Simulation summary

Calculations on zircon-type HfSiO4 with GGA-PBEsol yield an αV/3 (300 K) of 2.757 ppm/°C, an average Grüneisen parameter at 300 K of 0.739, a heat capacity Cp at 300 K of 101.04 J/(mol K) and an entropy at 298.15 K of 91.20 J/(mol K). Experiment gives HfSiO4 (I41/amd) a linear thermal expansion coefficient of 3.6 10⁻⁶/K (298 to 1573 K, XRD).
With PET-OMAD-S (machine-learned potential), we obtain for D022 TaAl3 [I4/mmm] an αV/3 (300 K) of 13.33 ppm/°C, an average Grüneisen parameter at 300 K of 2.114, a heat capacity Cp at 300 K of 90.80 J/(mol K) and an entropy at 298.15 K of 100.48 J/(mol K). When it is measured, the linear thermal expansion coefficient is 11.7 10⁻⁶/K.
With PET-OMAD-S (machine-learned potential), we obtain for CsCl-type RuAl an αV/3 (300 K) of 8.258 ppm/°C, an average Grüneisen parameter at 300 K of 1.810, a heat capacity Cp at 300 K of 44.98 J/(mol K) and an entropy at 298.15 K of 51.18 J/(mol K).
With GGA-PBEsol, we obtain for Y4SbP3 [Pm-3m] an αV/3 (300 K) of 10.07 ppm/°C, an average Grüneisen parameter at 300 K of 1.530, a heat capacity Cp at 300 K of 188.48 J/(mol K) and an entropy at 298.15 K of 248.24 J/(mol K).